Simulation summary

orthorhombic Ir2 Nb1 W1 (Pmmm, No. 47) / r2SCAN meta-GGA / real part of the dielectric constant at a wavelength of 633 nm 11 / imaginary relative permittivity (2nk) at 633 nm 27
triclinic As2 In1 O7 Rb1 (P-1, No. 2) / r2SCAN meta-GGA / electron band mass 0.45 mₑ
trigonal Ba3 N8 O6 P6 (P-3, No. 147), S incorporated on the N sublattice, Wyckoff site 6g, x = 0.02, y = 0.33, z = 0.4 / HSE06 hybrid DFT / transition level ε(+/−) measured from the VBM 3.61 eV / transition level ε(+/−) measured down from the CBM 2.42 eV / transition level ε(−/2−) measured from the VBM 4.15 eV / transition level ε(−/2−) measured down from the CBM 1.87 eV / transition level ε(2−/3−) measured from the VBM 4.66 eV / transition level ε(2−/3−) measured down from the CBM 1.37 eV
tetragonal Cu1 Fe1 Ni6 (P4/mmm, No. 123) / r2SCAN meta-GGA / real part of the dielectric constant at a wavelength of 633 nm -15 / imaginary relative permittivity (2nk) at 633 nm 25
hexagonal Ca1 Ni1 O3 (P63/mmc, No. 194) / r2SCAN+U / main component Vzz of the EFG tensor at Ca 3.74 ×10²¹ V/m² / Ca quadrupolar asymmetry parameter ηQ 0.00 / magnitude of e²qQ/h at the Ca site 3.69 MHz / highest pure quadrupole resonance frequency of calcium 0.790 MHz / main component Vzz of the EFG tensor at Ni 1.59 ×10²¹ V/m² / Ni quadrupolar asymmetry parameter ηQ 0.00
orthorhombic S3 Sr1 (Aea2, No. 41) / r2SCAN+rVV10 / main component Vzz of the EFG tensor at Sr -4.55 ×10²¹ V/m² / Sr quadrupolar asymmetry parameter ηQ 0.47 / magnitude of e²qQ/h at the Sr site 33.5 MHz / highest pure quadrupole resonance frequency of strontium 5.49 MHz
orthorhombic Nb1 O4 Sc1 (Pnc2, No. 30) / BLYP+U (remark: doubtful) / electron band mass 2.81 mₑ
Ba2LaSbO6 (R-3), -0.5% biaxial strain in the (0001) plane / DFT (PBEsol) / static dielectric constant 24.0 [measured: unstrained Ba2LaSbO6 (R-3): static permittivity 15.8 (polycrystal, resonant modes of a filled microwave cavity)]
zinc-blende CdS, +2% [001] uniaxial strain / PET-OMAD-S (machine-learned potential) / energy relative to the unstrained structure 0.888 meV atom⁻¹ / uniaxial tensile stress (negative in compression) 0.582 GPa
MgY2SnO6 (R-3) / r2SCAN+D3(BJ) / lowest q = 0 optical phonon frequency ν_opt (minus sign if imaginary) 133.0 cm⁻¹ / mean clamped-ion dielectric constant 3.841 / mean long-wavelength refractive index 1.960 / ne − no -0.036
Co2Si(100) [Pnma]/PtSi(011) [Pnma] / r2SCAN+rVV10 / work of separation per unit area 3.64 J/m² / shortest distance across the interface 2.21 Å / Φ(Co2Si) − Φ(PtSi) -0.97 eV
D022 VPt3 (I4/mmm, No. 139) / HSEsol / theoretical band gap 0.00 eV
monoclinic O4 Rb2 Rh1 (C2/m, No. 12) / r2SCAN meta-GGA / main component Vzz of the EFG tensor at Rh -12.7 ×10²¹ V/m² / Rh quadrupolar asymmetry parameter ηQ 0.31
tetragonal Ag2 Ca1 Ge2 (I4/mmm, No. 139) / r2SCAN meta-GGA / mass density 6.54 g/cc / formation energy ΔEcp relative to the most competing phases 14 meV atom⁻¹ / cohesive energy Ec 3.44 eV per atom / density of states at the Fermi level 0.27 per eV per atom
half-Heusler TiNiSn (F-43m) / HSE06 hybrid DFT / electron complexity factor (HSE06) 4.1 / smallest principal electron effective mass (HSE06) 0.60 mₑ / me* (HSE06, heaviest direction) 0.60 mₑ / min[E_CB2(k) − E_CB1(k)] for k near the CBM (HSE06) 0.98 eV / assured n-type complexity factor calculated with the HSE06 hybrid functional 4.1 / assured electron density-of-states effective mass (HSE06) 1.53 mₑ
triclinic As2 Cu5 O12 (P-1, No. 2) / r2SCAN meta-GGA / elastic modulus c45 2.4 GPa / elastic modulus c46 13.8 GPa / elastic modulus c56 -1.9 GPa